When GaKC₂O₆ (R3̄, #148) (fixed KAlC₂O₆ cell) is calculated with HSE06, the calculated min. direct gap is 6.817 eV.
When Ag₄SeF₂ (I4/mmm, #139) is calculated with HSE06+D3, the calculated min. direct gap is 3.221 eV.
We ran HSE06 on SrPbSSe (R3m) (on the lattice of BaPbSSe) and found that its calculated min. direct gap is 2.299 eV.
We ran DD-r²SCANH on Al₇P₅As₂ (R3m, #160) and found that its calculated min. direct gap is 3.255 eV.
We ran PBEsol on stannite copper cadmium tin sulfide ([001] axis strained uniaxially by +2.4%) (remark: doubtful: the gap is so narrow that the bands may be crossed or inverted) and found that its calculated min. direct gap is 0.034 eV. In experiments on unstrained Cu2CdSnS4 (tetragonal, I-42m), the band gap is 1.4 eV.
When the (100) surface of GaAl2BN4 (I-4) (8.5 Å film) is calculated with HSE06 (remark: doubtful: a missing or small moment may come from starting with too little spin, or none), the calculated min. direct gap is 0.566 eV.
We ran HSE06 on Pd₃Ba₂O₅ (Cmmm, #65) (at 15 GPa) (remark: doubtful) and found that its calculated min. direct gap is 1.118 eV.
When antifluorite lithium oxide ((110) plane strained biaxially by +2.4%, remaining dimensions unchanged) is calculated with AM05, the calculated min. direct gap is 4.932 eV.
We ran B1WC on Sr3V2O8 (R-3m) (+3% biaxial strain in the (0001) plane) and found that its calculated min. direct gap is 5.333 eV. Experiment gives unstrained Sr3V2O8 (R-3m) an optical gap of 3.75 eV (powder, diffuse reflectance edge).
When ZrKCs₂OF₅ (I4mm, #107) is calculated with HSE06, the calculated min. direct gap is 6.624 eV.
We ran HSE06 on ordered Ga₀.₂₅Al₀.₇₅N (R3m, #160) (at 4 GPa) and found that its calculated min. direct gap is 4.626 eV. Measurements on Ga0.25Al0.75N (alloy, wurtzite, P63mc) find a band gap of 5.25 eV (film, 300 K, deep-UV photoluminescence).
We ran LDA on ordered BeMgSe₁.₅Te₀.₅ (R3m, #160) and found that its calculated min. direct gap is 1.043 eV.
We ran HSE06+D3(BJ) on AsS2 (C2/m) and found that its calculated min. direct gap is 2.180 eV.
When TlLa₂O₄F (C2/m, #12) is calculated with B3PW91, the calculated min. direct gap is 3.407 eV.
When ordered Ge₀.₅Si₂Sn₀.₅C₂ (I4̄, #82) is calculated with PBEsol, the calculated min. direct gap is 1.076 eV.
When LiSi₂As₃ (Imm2, #44) (fixed LiSi₂P₃ cell) is calculated with HSE06, the calculated min. direct gap is 0.543 eV.
We ran HSE06 on RbSr2TaO5 (Immm) and found that its calculated min. direct gap is 4.953 eV.
When CH₇N₇O₄ (Pc, #7) (at 2 GPa) is calculated with r²SCAN+D3(BJ), the calculated min. direct gap is 2.333 eV.
When CuLaS₂ (P3m1, #156) is calculated with HSE06, the calculated min. direct gap is 3.053 eV.
We ran HSE06 on PdRb₂F₃Cl (Amm2, #38) and found that its calculated min. direct gap is 3.800 eV.
When CdSrNBr (R3̄m, #166) is calculated with DD-PBE0, the calculated min. direct gap is 2.153 eV.
When Ti₅Al₁₅La₃O₃₇ (Cc, #9) is calculated with HSE06, the calculated min. direct gap is 3.203 eV.
We ran BEEF-vdW on Al₄CN₂O (I4̄2m, #121) and found that its calculated min. direct gap is 2.707 eV.
We ran GW (G₀W₀@HSE06) on B₄P₃As (I4̄2m, #121) ([001] axis strained uniaxially by -3%) and found that its calculated min. direct gap is 1.709 eV.
When Ca₂SrO₃ (P3̄m1, #164) is calculated with HSE06, the calculated min. direct gap is 5.309 eV.
When lithium peroxide (P4₂/mnm, #136) (at 20 GPa) is calculated with DD-RSH-CAM, the calculated min. direct gap is 9.057 eV. Experimentally, LiO (P63/mmc) at ambient pressure has an optical gap of 3.0 eV (powder, 295 K, UV/Vis diffuse reflectance).
We ran RS-DDH on MgSr₅O₆ (C2/m, #12) ((100) plane strained biaxially by +3%, remaining dimensions unchanged) and found that its calculated min. direct gap is 5.541 eV.
We ran r²SCAN+rVV10 on a two-dimensional crystal of tin monosulfide (Cmc2₁, #36) (N = 5 layers) and found that its calculated min. direct gap is 1.464 eV. As measured, bulk SnS (alpha-SnS, orthorhombic Pnma) has a smallest direct gap of 1.39 eV (single crystal, 27 K, spectroscopic ellipsometry).
We ran r²SCAN+D4 on zinc-blende GaSb (F-43m) and found that its calculated min. direct gap is 0.485 eV. In experiments on it, the band gap is 0.7 eV (cubic, 300 K).
When CaMgP2Se6 (R3) is calculated with r²SCAN+rVV10, the calculated min. direct gap is 2.483 eV.
We ran SCAN0 on CaCsP (P4/nmm, #129) (+1% (001) biaxial strain) and found that its calculated min. direct gap is 3.425 eV.
When a sheet of SnInBiTe4 (+3% uniaxial strain along a shortest lattice vector, other dimensions held) is calculated with HSEsol, the calculated min. direct gap is 1.446 eV, the elastic strain energy is -2.206 meV atom⁻¹ and the 2D uniaxial stress σ (positive in tension) is 0.917 N/m.